Compound  Symmetry  Theory  Result  measured
orthorhombic Hf3N4W  Cmmm, no. 65  MACE-MPA-0 (machine-learned potential)  min. optical phonon freq. at Γ (imag. as negative) -58.90 cm-1  -
wurtzite GaN  P63mc  DFT (PBEsol)  min. optical phonon freq. at Γ (imag. as negative) 136.4 cm-1; mean electronic dielectric constant ε∞ 5.905; direction-averaged lattice contribution to the thermal conductivity at 300 K 224.1 W/(m K); κL (⊥ c, 300 K) 226.7 W/(m K); phonon thermal conductivity along the c-axis at 300 K 219.0 W/(m K); average lattice thermal conductivity of the isotopically pure crystal at 300 K 304.4 W/(m K)  electronic permittivity 5.4 (wurtzite), thermal conductivity 210 W/(m K) (300 K), thermal conductivity 2 W/(cm K) (single crystal, 1e+18 carriers per cm³, in the basal plane, 298 K, n-type, laser flash), thermal conductivity 2 W/(cm K) (single crystal, 1e+18 carriers per cm³, along c, 298 K, n-type, laser flash)
monoclinic Ge3Se2Sn2Te3  C2/m, no. 12  DFT (PBEsol)  min. optical phonon freq. at Γ (imag. as negative) -69.74 cm-1  -
RuPd4NiSi3  Amm2  DFT (PBEsol)  min. optical phonon freq. at Γ (imag. as negative) 65.20 cm-1  -